We ran HSE06 on PbZrO4 [P2/c] and found that its computed bandgap energy is 3.34 eV.

When ZnIn2TeS3 [P1] is calculated with HSE06, the computed bandgap energy is 2.02 eV.

We ran HSE06 on K3Zn2F8 [R-3m] and found that its computed bandgap energy is 0.00 eV.

We ran HSE06 on TmWO4Cl [P-1] (remark: 4f levels left out) and found that its computed bandgap energy is 4.73 eV.

When SrLuFe2O5 [P4/mmm] is calculated with r2SCAN, the computed bandgap energy is 0.00 eV.

When Al5P2As2Bi [R3m] (under biaxial strain of -1.5% in the (0001) plane) is calculated with MS0, the computed bandgap energy is 0.00 eV.

We ran r2SCAN+rVV10 on Ti2TaMo2 [I4/mmm] and found that its computed bandgap energy is 0.00 eV.

We ran HSE06 on TaAuAl [P4/nmm] and found that its computed bandgap energy is 0.00 eV.

When Ir3Cu5 [Cmmm] is calculated with r2SCAN, the computed bandgap energy is 0.00 eV.

We ran r2SCAN-L on NaPtPb2 [Cmcm] and found that its computed bandgap energy is 0.00 eV.

When La6In2N [Fm-3m] is calculated with r2SCAN, the computed bandgap energy is 0.00 eV.

We ran r2SCAN+rVV10 on PdRh3Te8 [C2/m] and found that its computed bandgap energy is 0.00 eV.

We ran HSE06 on V3MoSi2 [Fmm2] and found that its computed bandgap energy is 0.00 eV.

We ran HSE06 on KNaTiF6 [P312] and found that its computed bandgap energy is 7.32 eV.

When Sn3O4 [P21/c] is calculated with HSE06, the computed bandgap energy is 2.46 eV. Measurements on Sn3O4 (P21/c) find a band gap of 2.61 eV (nanostructure, diffuse reflectance).

When Pb3O4 [Pbam] (pressurized to 9 GPa) is calculated with HSE06, the computed bandgap energy is 1.68 eV. Measurements on Pb3O4 (red lead, P42/mbc) at ambient pressure find a band gap of 2.14 eV.